Ga5AlAs6 (P31m) | r2SCAN | minimum optical phonon frequency ω_min at the Γ point (imaginary modes negative) 63.02 cm⁻¹ | average lattice thermal conductivity at 300 K 31.33 W/mK | κL perpendicular to c at 300 K 31.03 W/mK | c-axis phonon thermal conductivity κph at T = 300 K 31.94 W/mK | directionally averaged lattice thermal conductivity at 300 K without isotope scattering 31.86 W/mK
AlCa4InLa2O2 (No. 139) | LDA | volume 22.7 A^3/atom
MgCd2Zn2S5 (Imm2) | HSE06 | minimum optical phonon frequency ω_min at the Γ point (imaginary modes negative) 46.96 cm⁻¹
Mn2O6ScTa (No. 14) | r²SCAN+U | Mn-site μ_spin magnitude (incl. SOC) 4.19 μ_B
Te-I, vacancy | r²SCAN+rVV10 with HSE06 band edges (remark: further charges may be stable) | 0–0 transition energy for electron capture starting from charge state 0 0.36 eV | lattice reorganization energy λ (e⁻ capture, initial q = 0) 0.31 eV | mean phonon energy of the q → q − 1 electron-capture transition with q = 0 10 meV | lower limit on the Huang–Rhys factor for electron capture by a center of charge 0 31.0 | classical barrier for nonradiative electron capture in the 0 charge state 0.00 eV
SrMg4Ag (Pmma) | r2SCAN | unscreened plasma frequency 4.59 eV | rms electron group velocity at EF 6.65 ×10⁵ m/s | λ × ρ0 16.8 ×10⁻¹⁶ Ω m² | lowest plasma frequency ωp 3.24 eV | plasma frequency along the direction where it is highest 5.36 eV | ρ0λ along the best axis 12.7 ×10⁻¹⁶ Ω m²
Pd5Ga2 (Pnma) | r2SCAN | ħω_p (intraband, unscreened) 3.05 eV | minimum unscreened plasma energy over polarizations 2.74 eV | LSPR quality factor −ε′/ε″ (λ = 633 nm) 0.26 | solar absorptivity of the opaque material 37 % | light transmittance τv of a 10 nm layer 22 % | hyperbolic window width 0.00 eV
InN2SnZr4 (No. 187) | r2SCAN | DOS at the Fermi level (SOC included) 0.43 per eV per atom
Ta2NbC3 (Immm) | Ziman's formula (on r²SCAN's electron-phonon coupling, with PBEsol's spin-orbit correction) | temperature coefficient of the phonon-limited resistivity at 300 K (r2SCAN, with any spin-orbit correction) 0.392 % per K
Cl6KMgTi (No. 15), at 300 kelvin | r²SCAN+U+rVV10 | median speed of heat-carrying phonons along the lowest-κ direction 1.1 km/s | median phonon lifetime (heat-carrying modes, minimum-κ direction) 3.1 ps
Al2HfV (No. 123) | r2SCAN | zz component of the Hf electric-field-gradient tensor in its principal axis system 10.3 ×10²¹ V/m² | hafnium electric field gradient (EFG) asymmetry parameter 0.00 | absolute value of the nuclear quadrupole coupling constant of hafnium 837 MHz | highest Hf NQR frequency 179 MHz | zz component of the V electric-field-gradient tensor in its principal axis system 2.40 ×10²¹ V/m² | vanadium electric field gradient (EFG) asymmetry parameter 0.00
CaTi3O7 (Pnma) | HSE06 | calculated direct band gap 4.64 eV | calculated fundamental gap including spin–orbit effects 4.64 eV
GeKSe4Sm (No. 4) | r²SCAN and r²SCAN+rVV10 | electronic contribution to the dielectric constant 5.42 | lattice contribution to the static dielectric constant 4.68 | refractive index 2.33 | optical birefringence 0.359 | normal-incidence reflectivity from ε∞ 0.159 | electronic polarizability αe 28.4 Å³ per formula unit
Cd5H2O6 (No. 164) | r²SCAN+rVV10 shifted to the HSE06 gap | calculated excess of the optical onset over the energy gap 1.05 eV | optical absorption edge at 10 μm⁻¹ (direct transitions only) 3.18 eV | linear absorption coefficient (direct transitions, 589 nm) 0.19 per μm | ideal solar cell efficiency η (thickness L = 0.5 μm, direct absorption) 10.1 %
FeNb2S6 (No. 8), -0.8% [010] uniaxial strain | r²SCAN+rVV10 (remark: doubtful) | electron effective mass m* 0.98 m0
F6LiRbZr (No. 149) | PBEsol (remark: doubtful) | direction-averaged hole mass mh (harmonic mean) 5.879 m0
AlBa2ScSe5 (No. 36), at 300 kelvin | r²SCAN+rVV10 | phonon frequency at 50% of cumulative κ_lat (grain size 100 nm) 49 cm⁻¹ | phonon frequency at 90% of cumulative κ_lat (grain size 100 nm) 139 cm⁻¹
Ba4Bi3O12Tl (No. 12) | r2SCAN | C_abs/V of a small sphere in water (400–700 nm) 10 μm²/μm³ | C_abs/V of a small sphere in water (700–1350 nm) 11 μm²/μm³
HgI6PdRb2 (No. 139) | r²SCAN+rVV10 | number of electrons in occupied 4p states per Rb atom 6.0 | DOS-weighted average of E − E_VBM over occupied Rb 4p states -10.67 eV | number of electrons in occupied 5d states per Hg atom 9.9 | DOS-weighted average of E − E_VBM over occupied Hg 5d states -6.73 eV | number of electrons in occupied 4d states per Pd atom 9.1 | DOS-weighted average of E − E_VBM over occupied Pd 4d states -2.24 eV
P63/mmc Ti2GaN(10-11) on Fm-3m CaTe(100) | r²SCAN+rVV10 (remark: this method failed a lab check: work of separation) | work of separation (WoS) 0.90 J m-2
La2RhSi (No. 11) | r2SCAN | zz component of the Rh electric-field-gradient tensor in its principal axis system -19.9 ×10²¹ V/m² | rhodium electric field gradient (EFG) asymmetry parameter 0.72 | zz component of the Si electric-field-gradient tensor in its principal axis system 0.90 ×10²¹ V/m² | silicon electric field gradient (EFG) asymmetry parameter 0.61
C14H12O2 (No. 2) | r²SCAN+rVV10 | E_hull 191 meV/atom | crystal binding energy relative to isolated atoms 5.19 eV per atom | density 1.45 g/cm^3
NiRh5Zn4 (P4/mmm) | r2SCAN | ε2^inter(3 eV) 12 | ε2^inter(5 eV) 4.6
K3Ge(OH)S3·H2O (No. 2), Sb at the Ge position | HSE06 (remark: further charges may be stable) | (−/+) transition level above the valence band 2.46 eV | (−/+) transition level below the conduction band 1.81 eV
MgO2Zn (No. 65), P = 1.5 GPa | HSE06 | calculated band gap 3.80 eV; vs expt.: MgO2Zn (alloy, P63mc): band gap = 4.5 eV (film)
CrCuF5 (No. 15) | r²SCAN+U | E_hull 52 meV/atom | density 4.13 g/cm^3
CuIn8Tc2 (No. 123) | isotropic Eliashberg theory in PBEsol | superconducting transition temperature from isotropic Eliashberg theory 0.6 K
Ag2F5 (P-1), (1-10) surface, ending in F over F and Ag2F2, from the bulk band edges | HSE06 | surface IP 9.10 eV
Au4Ge4Y3 (No. 71) | r2SCAN | density 10.1 g/cm^3
Hf2PdSi2 (No. 127) | r2SCAN | zz component of the Hf electric-field-gradient tensor in its principal axis system -11.9 ×10²¹ V/m² | hafnium electric field gradient (EFG) asymmetry parameter 0.46 | absolute value of the nuclear quadrupole coupling constant of hafnium 966 MHz | highest Hf NQR frequency 203 MHz | zz component of the Pd electric-field-gradient tensor in its principal axis system -4.34 ×10²¹ V/m² | palladium electric field gradient (EFG) asymmetry parameter 0.00
BaTiF6 (R-3m), Al on Ti's site | r²SCAN with HSE06 band edges (remark: further charges may be stable) | number of unpaired electrons (q = 0) 1 | number of unpaired electrons (q = -1) 0.00
MgNO6P2V (No. 5) | r²SCAN+U | calculated band gap 1.45 eV